DFT results

When BeAl$_{35}$C$_{26}$As (space group Cm) is calculated with HSE, the calculated band-gap energy is 1.3 eV.

When a random substitutional alloy of Sr$_{3}$V$_{0.5}$Ti$_{1.5}$O$_{7}$ (space group I4/mmm) is calculated with HSE, the calculated band-gap energy is 2.5 eV.

When LiMg2InO4 (space group I4/mmm) is calculated with r2SCAN+rVV10, the calculated band-gap energy is 3.4 eV.

We ran r2SCAN+rVV10 on C3H5N5 (space group P21/c) and found that its calculated band-gap energy is 3.8 eV.

We ran HSE on SrNiF$_{5}$ (space group P2$_{1}$/c) and found that its calculated band-gap energy is 4.0 eV.

We ran r²SCAN on Cs$_{3}$Mn$_{3}$GaAsF$_{9}$ (space group C222) and found that its calculated band-gap energy is 2.4 eV.

When BaAu$_{4}$ (space group C2/m) is calculated with r²SCAN, the calculated band-gap energy is 0.0 eV.

When Co$_{3}$NiSn$_{2}$ (space group P-3m1) is calculated with r²SCAN, the calculated band-gap energy is 0.0 eV.

When PuO2 (space group Fm-3m) is calculated with HSE, the calculated band-gap energy is 3.0 eV. When PuO2 (Fm-3m) is measured, the band gap is 2.8 eV (film, 295 K, optical absorption).

When K$_{2}$SiN$_{2}$ (space group Ibam) is calculated with HSE, the calculated band-gap energy is 3.2 eV.

When Nb$_{3}$Ru (space group Fm-3m) is calculated with r2SCAN+rVV10, the calculated band-gap energy is 0.0 eV.

We ran r²SCAN on Ag$_{2}$Cd$_{2}$InGa (space group Pm) and found that its calculated band-gap energy is 0.0 eV.

We ran HSE on GeBr$_{2}$ (space group P2$_{1}$/c) and found that its calculated band-gap energy is 3.5 eV.

When Y$_{2}$RuGeSi (space group C2/m) is calculated with HSE, the calculated band-gap energy is 0.0 eV.

We ran GGA-PBEsol on Ga$_{2}$AlPAs$_{2}$ (space group Cm) and found that its calculated band-gap energy is 1.3 eV.

When AsSeCl (space group R3m) is calculated with DD-PBE0, the calculated band-gap energy is 1.6 eV.

When Y3Mg3N5 (space group P63/mmc) is calculated with HSE, the calculated band-gap energy is 1.9 eV.

We ran HSE on ZnCoGeO$_{4}$ (space group Cmcm) and found that its calculated band-gap energy is 2.8 eV.

When MgAgCl$_{3}$ (space group P-31m) is calculated with HSEsol, the calculated band-gap energy is 4.5 eV.

We ran HSE on Bi$_{2}$Mg$_{8}$O$_{11}$ (space group P-1) and found that its calculated band-gap energy is 2.8 eV.

When Na$_{2}$Li$_{2}$MgZnTe$_{4}$ (space group Cm) is calculated with r2SCAN+rVV10, the calculated band-gap energy is 1.7 eV.

We ran HSE on Sc$_{2}$Cu$_{2}$S$_{2}$TeSe (space group Cm) and found that its calculated band-gap energy is 1.2 eV.

When WMnZn2O6 (space group R3, No. 146) is calculated with HSE, the calculated band-gap energy is 3.1 eV.

We ran DD-r2SCANH with spin-orbit coupling on AlSb (space group F-43m) and found that its calculated band-gap energy is 1.7 eV. In the lab, it shows a band gap of 1.62 eV (cubic, 298 K).

We ran r2SCAN+rVV10 on Fr2SbI5 (space group I4mm) and found that its calculated band-gap energy is 2.2 eV.

We ran HSE on Cs6Te2SeS (space group P3) (on the lattice of Fr6Te2SeS) and found that its calculated band-gap energy is 2.6 eV.

We ran HSE on BiInS$_{2}$ (space group P3m1) and found that its calculated band-gap energy is 0.0 eV.

We ran HSE on Ba$_{4}$Cu$_{3}$ (space group C2/m) and found that its calculated band-gap energy is 0.0 eV.

When Zr$_{2}$CdIn (space group Cmmm) is calculated with r²SCAN, the calculated band-gap energy is 0.0 eV.

When HT-TiPtGe (space group Pnma) is calculated with MS2, the calculated band-gap energy is 0.0 eV.

We ran r2SCANh on Ag2CdSnSTe3 (space group Cm) (-3% uniaxial strain along [010]) and found that its calculated band-gap energy is 0.7 eV.

When NiPdZn$_{6}$ (space group P4/mmm) is calculated with r²SCAN, the calculated band-gap energy is 0.0 eV.